- La8Ru3Ir (Cm): r2SCAN meta-GGA E_hull 87 meV/atom, atomization energy per atom 5.11 eV atom⁻¹, total DOS at the Fermi energy 0.71 per eV per atom, bare Sommerfeld coefficient 20.2 mJ/(mol K²), density 6.25 g/cc, ΔE_f with SOC -0.312 eV atom⁻¹
- niobium monoboride (NbB) (I41/amd): PBEsol+DMFT Sommerfeld coefficient 1.412 mJ/(mol K²) [measured: NbB (Cmcm): Sommerfeld coefficient = 1.55 mJ/(mol K²)]
- TiPtAu (I4mm): PBEsol+DMFT Sommerfeld coefficient 3.729 mJ/(mol K²)
- La3Rh2Ge7 (Cmmm): r2SCAN meta-GGA E_hull 66 meV/atom, atomization energy per atom 4.93 eV atom⁻¹, total DOS at the Fermi energy 0.50 per eV per atom, bare Sommerfeld coefficient 14.0 mJ/(mol K²), density 7.42 g/cc
- La2PtAu3Ge4 (P-4m2): r2SCAN meta-GGA E_hull 59 meV/atom, atomization energy per atom 4.64 eV atom⁻¹, total DOS at the Fermi energy 0.43 per eV per atom, bare Sommerfeld coefficient 10.2 mJ/(mol K²), density 10.87 g/cc, ΔE_f with SOC -0.725 eV atom⁻¹
- Na2Li5Sn4 (R-3m): r2SCAN meta-GGA E_hull 88 meV/atom, atomization energy per atom 2.38 eV atom⁻¹, total DOS at the Fermi energy 0.20 per eV per atom, bare Sommerfeld coefficient 5.3 mJ/(mol K²), density 3.61 g/cc, ΔE_f with SOC -0.287 eV atom⁻¹
- C40 TiSi2 (P6222): PBEsol+DMFT Sommerfeld coefficient 3.237 mJ/(mol K²) [measured: TiSi2 (Fddd): Sommerfeld coefficient = 3.36 mJ/(mol K²) (from 1.6 to 22 K, from the heat capacity, on a single crystal)]
- MgLa2CoC (P4/mmm), P = 8 GPa: PBEsol+DMFT Sommerfeld coefficient 9.375 mJ/(mol K²)
- Ba2SrO3 (P-3m1): PET-OMAD-S (machine-learned potential) softest optical mode frequency at q = 0 (negative if unstable) 51.45 1/cm, mean linear thermal expansivity at room temperature 16.75 ×10⁻⁶ K⁻¹, CTE perpendicular to c at room temperature 11.44 ×10⁻⁶ K⁻¹, CTE ∥ c at room temperature 27.36 ×10⁻⁶ K⁻¹, Grüneisen coefficient at a temperature of 300 K 1.905, constant-pressure heat capacity (Cp) at room temperature 143.88 J/(mol K)
- Ca3Ta3NbN8 (R-3m): r2SCAN meta-GGA E_hull 53 meV/atom, atomization energy per atom 6.36 eV atom⁻¹, total DOS at the Fermi energy 0.22 per eV per atom, bare Sommerfeld coefficient 7.7 mJ/(mol K²), density 7.60 g/cc, ΔE_f with SOC -1.364 eV atom⁻¹
- Sr3Mn2TiO9 (P-3m1): r2SCAN+U constant-volume heat capacity at 50 K 38 J/(mol K), constant-volume heat capacity at 100 K 122 J/(mol K), constant-volume heat capacity at 200 K 238 J/(mol K), constant-volume heat capacity at 298 K 296 J/(mol K), constant-volume heat capacity at 600 K 350 J/(mol K), constant-volume heat capacity at 1000 K 364 J/(mol K)
- LaScPt2Ge2 (P-3m1): r2SCAN meta-GGA E_hull 0.0 meV/atom, atomization energy per atom 5.71 eV atom⁻¹, total DOS at the Fermi energy 0.32 per eV per atom, bare Sommerfeld coefficient 4.56 mJ/(mol K²), density 10 g/cc, ΔE_f with SOC -1.185 eV atom⁻¹
- CaMg2As2 (P-3m1): DFT (PBEsol) mean linear thermal expansivity at room temperature 13.50 ×10⁻⁶ K⁻¹, Grüneisen coefficient at a temperature of 300 K 1.280, constant-pressure heat capacity (Cp) at room temperature 117.70 J/(mol K), entropy at 298.15 K 154.65 J/(mol K)
- Rh2MnAl (P4/mmm): r2SCAN meta-GGA E_hull 15 meV/atom, atomization energy per atom 5.26 eV atom⁻¹, total DOS at the Fermi energy 0.43 per eV per atom, bare Sommerfeld coefficient 4.08 mJ/(mol K²), density 8.77 g/cc
- L12 Ni3Co (Pm-3m): PBEsol+DMFT Sommerfeld coefficient 112.36 mJ/(mol K²)
- CsCl-type LaIn (Pm-3m): DFT (PBEsol) mean linear thermal expansivity at room temperature 11.15 ×10⁻⁶ K⁻¹, Grüneisen coefficient at a temperature of 300 K 1.300, constant-pressure heat capacity (Cp) at room temperature 50.58 J/(mol K), entropy at 298.15 K 100.20 J/(mol K)
- NbTiPt6 (P4/mmm), keeping the NbCrPt6 lattice: PBEsol+DMFT Sommerfeld coefficient 23.496 mJ/(mol K²)
- K4Y3MnS8 (R-3m): r2SCAN+rVV10 E_hull 55 meV/atom, atomization energy per atom 4.69 eV atom⁻¹, total DOS at the Fermi energy 0.19 per eV per atom, bare Sommerfeld coefficient 7.0 mJ/(mol K²), density 3.12 g/cc
- Ba2MgAl3Sn4 (P-4m2): r2SCAN meta-GGA E_hull 52 meV/atom, atomization energy per atom 3.37 eV atom⁻¹, total DOS at the Fermi energy 0.28 per eV per atom, bare Sommerfeld coefficient 6.7 mJ/(mol K²), density 5.07 g/cc, ΔE_f with SOC -0.406 eV atom⁻¹
- K2YF6 (P-62m): r2SCAN meta-GGA E_hull 53 meV/atom, atomization energy per atom 4.55 eV atom⁻¹, total DOS at the Fermi energy 0.88 per eV per atom, bare Sommerfeld coefficient 18.81 mJ/(mol K²), density 3.48 g/cc
- Ni5Cu2Sb (I4/mmm): r2SCAN meta-GGA E_hull 41 meV/atom, atomization energy per atom 4.22 eV atom⁻¹, total DOS at the Fermi energy 0.63 per eV per atom, bare Sommerfeld coefficient 11.92 mJ/(mol K²), density 9.62 g/cc, ΔE_f with SOC -0.022 eV atom⁻¹
- Yb2CoIr3 (R-3m): r2SCAN meta-GGA E_hull 0.0 meV/atom, atomization energy per atom 5.64 eV atom⁻¹, total DOS at the Fermi energy 1.67 per eV per atom, bare Sommerfeld coefficient 23.58 mJ/(mol K²), density 16.07 g/cc, ΔE_f with SOC -0.660 eV atom⁻¹
- NbWMo6 (P4/mmm): r2SCAN meta-GGA E_hull 5 meV/atom, atomization energy per atom 6.07 eV atom⁻¹, total DOS at the Fermi energy 0.41 per eV per atom, bare Sommerfeld coefficient 7.76 mJ/(mol K²), density 11.11 g/cc, ΔE_f with SOC -0.046 eV atom⁻¹
- PtCo3Ni (Cm): PBEsol+DMFT Sommerfeld coefficient 82.55 mJ/(mol K²)